At the HSEsol level, CaMgTe2 (I-42d, no. 122) shows a calculated minimum direct band gap of 3.50 eV, a density of 3.50 g/cm3 and a formation energy with respect to competing phases of 168 meV/atom.
As measured, unstrained CeO2 (Fm-3m) has a volume of 13.18 Å³/atom (298 K, diffraction). According to SevenNet-l3i5 (machine-learned potential), ceria (CeO2) (Fm-3m, no. 225) ((001) biaxial strain, ε = +1.5%) has a volume of 13.9 Å^3/atom.
At the PET-OMAD-S (machine-learned potential) level, In3PAsSb (Imm2) shows a shear modulus (VRH average) of 22.65 GPa, an E_VRH of 59.35 GPa, a Poisson's ratio νH in the Hill approximation of 0.310, an empirically predicted hardness HV of 3.420 GPa, a polycrystalline P-wave velocity of 3.898 km/s and a polycrystalline shear wave velocity of 2.045 km/s.
According to DFT-r2SCAN, Al2CO (Pmc2_1, no. 26) has a net magnetization of 0.00 μB/atom.
At the optB86b-vdW level, InSn2Br5 (I4/mcm) shows a density of 5.18 g/cm3 and a formation energy with respect to competing phases of -14 meV/atom.
At the DFT-r2SCAN level, NbCu (I41/amd) shows a calculated VBM–CBM gap of 0.00 eV.
According to DFT-r2SCAN, NaIrCdH6 (F-43m, no. 216) has a density of 6.60 g/cm3, a formation energy with respect to competing phases of -31 meV/atom and a cohesive energy of the solid of 2.85 eV/atom.
According to DFT-r2SCAN, NaBiTi2O6 (R-3, no. 148) (remark: without LO-TO splitting) has a top zone-centre optical mode of 839 cm^-1.